Ac2UO6 (space group Immm) was studied in r2SCAN meta-GGA, where its nearest neighbours (U–O) equals 2.14 Å and its nearest neighbours (Ac–O) equals 2.52 Å. CdHgS2 (space group Pna21) (+1.5% biaxial strain parallel to (001)) was studied in HSE06 hybrid DFT, where its volume equals 26 Å³ per atom. Zr2S (space group Cmcm) was studied in HSEsol, where its volume equals 20 Å³ per atom. CaGa2GeO6 (space group R-3) was studied in DFT (PBEsol) (remark: doubtful), where its hole mass (harmonic mean over directions) equals 1.646 m_e. Within HSE06 hybrid DFT, La2HfO5 (space group Cmcm) is found to have an electronic permittivity of 3.55, a refractive index of 1.88, a birefringence of 0.041, a reflectance below the gap of 0.094 and an electronic polarisability of 15.4 Å³ per formula unit. Within r2SCAN meta-GGA, a neutral missing iron atom in Fe6AlSi (space group P4/mmm) (Wyck. 1b, frac. coords. 0 0 0.5, Fe-rich environment) is found to have a defect formation energy of 1.6 eV. Within SevenNet-l3i5 (machine-learned potential), Ba2AlInO5 (space group Fmm2) is found to have a volume of 16 Å³ per atom. When Ba2AlInO5 (P63/mmc) is measured, the volume is 15.78 Å³/atom (diffraction). Within r²SCAN+rVV10, non-crystalline Sb5Se72Te23 (remark: a learned potential made the glass; its conductivities tend to be high) is found to have a Cahill-Pohl minimum thermal conductivity at 300 K of 0.24 W/(m K), a Cahill-Pohl minimum thermal conductivity at high temperature of 0.24 W/(m K), a longitudinal speed of sound of 2.07 km/s and a transverse speed of sound of 1.12 km/s. Within r²SCAN+rVV10, CsLiIn2I8 (space group P-3) is found to have a field gradient's asymmetry (In) of 0.00, a quadrupole coupling size (In) of 6.06 MHz and a highest NQR line (In) of 1.01 MHz. Na5Al(PO4)2F2 (space group P-3) was studied in r2SCAN meta-GGA, where its shear modulus equals 45.3 GPa, its Young's modulus equals 113 GPa, its Poisson ratio equals 0.25, its density equals 2.97 g/cm³, its hydrostatic bulk modulus equals 75.0 GPa and its universal anisotropy index equals 0.07. Within r2SCAN meta-GGA, CuZn2GaTe4 (space group I-42m) (-1.6% biaxial strain in the (100) plane) is found to have an energy relative to the unstrained cell of 3.309 meV/atom and a mean in-plane stress, positive in tension of -1.212 GPa. The (10-11) surface of Ba7Al(BO3)6 (space group R-3) (ending in Ba over 2 O and, on the other side, ending in B over O) was studied in r2SCAN meta-GGA, where its mean surface energy equals 0.70 J/m² and its mean tensile surface stress averaged over directions equals 0.4 N/m. a (0001)-oriented alpha-alumina surface (space group R-3c) (Al-terminated, with 3 O beneath, from the bulk band edges) was studied in HSE06 hybrid DFT, where its surface ionization energy equals 7.4 eV. Within r²SCAN+rVV10, SbI2Cl (space group Imm2) is found to have an electron mass (along c) of 0.15 m_e, an electron mass (along a) of 1.6 m_e and an electron mass (along b) of 12 m_e. Cs2TiGe3O9 (space group P63/m) was studied in r2SCAN meta-GGA (remark: without LO-TO splitting), where its top optical phonon equals 954 cm⁻¹. Within HSE06 hybrid DFT, SrPbMnBr6 (space group P-31c) is found to have a sizes of the largest moments within atomic spheres (Mn) of 4.57 μB. amorphous Zr0.7Mg0.3O1.7 deposited on InGaAs2 was studied in dielectric-dependent PBE0 (remark: a learned potential made the glass; this method failed its lab check), where its theoretical insulator gap equals 5.719 eV. Within DFT (PBEsol), FeIr7 (space group Fm-3m) (remark: not the ground state) is found to have a lowest optical phonon at the zone centre (negative if imaginary) of 82.07 cm⁻¹. Within r²SCAN+rVV10 and r²SCAN, LiTcO4·3H2O (space group P63mc) (remark: signs depend on the cell's orientation) is found to have a piezoelectric strain coefficient (d15) of -1.5 pC/N, a piezoelectric strain coefficient (d31) of 0.4 pC/N and a piezoelectric strain coefficient (d33) of 0.8 pC/N. Within WC, HfIrRhIn (space group I-4m2) is found to have a density of states within about 0.2 eV of the Fermi level of 0.257 states/eV per atom and a mean Fermi velocity of 7.406 10⁵ m/s. Within r²SCAN+rVV10, Sc3AsTe3 (space group P63/m) is found to have a mean phonon frequency (Sc) of 192 cm-1, a mean phonon frequency (As) of 149 cm-1 and a mean phonon frequency (Te) of 102 cm-1. Within r²SCAN with HSE06's shift, amorphous Si55Y40B5 oxynitride with 43% N (remark: a learned potential made the glass) is found to have a theoretical Tauc gap of 4.32 eV and a refractive index at 633 nm of 1.940. K2Np2PuS6 (space group C2/m) was studied in r²SCAN+rVV10, where its energy of formation equals -1.9 eV per atom. Fm-3m LaMg3(100) on Im-3 IrAs3(100) was studied in r²SCAN+rVV10 (remark: this method failed a lab check: work of separation), where its work of separation equals 2.86 J/m². Ca3Co4As4 (space group I-43m) was studied in r2SCAN meta-GGA, where its plasma frequency equals 2.16 eV, its rms Fermi velocity equals 3.09 ×10⁵ m/s and its resistivity times mean free path equals 33.0 ×10⁻¹⁶ Ω m². alpha-YSF (space group P4/nmm) was studied in r²SCAN+rVV10, where its volume equals 16 Å³ per atom. As measured, YSF (P63/mmc) has a volume of 19.88 Å³/atom (diffraction). Within r2SCAN meta-GGA, rosiaite-type calcium metaantimonate (at T = 600 K) is found to have a lattice thermal conductivity within one 100 nm grain (a) of 6.0 W/(m K), a lattice thermal conductivity within one 100 nm grain (b) of 6.0 W/(m K) and a lattice thermal conductivity within one 100 nm grain (c) of 2.2 W/(m K). Within HSE06+SOC, Y2SnSe4 (space group C2/m) is found to have a undoped Seebeck coefficient with scattering by density of states (600 K) of 574 μV/K and a undoped Seebeck coefficient with scattering by density of states (900 K) of 369 μV/K. TiCuAgF8 (space group P3m1) was studied in r²SCAN+SOC (remark: doubtful: the cell and its end members may not have kept one structure), where its energy of mixing from TiAg2F8 and TiCu2F8 in the P-3m1 structure equals 14.24 meV/atom. Within r²SCAN+rVV10, KCuZrTe2S (space group Cmcm) is found to have an energy of formation of -1.1 eV per atom. Within DFT (PBEsol), CaScCuTe3 (space group P21/m) (in the SrScCuTe3 lattice) is found to have a theoretical band gap of 0.2 eV. the NbB2/BeTe(001) interface was studied in r2SCAN meta-GGA, where its interface energy equals 1.39 J/m².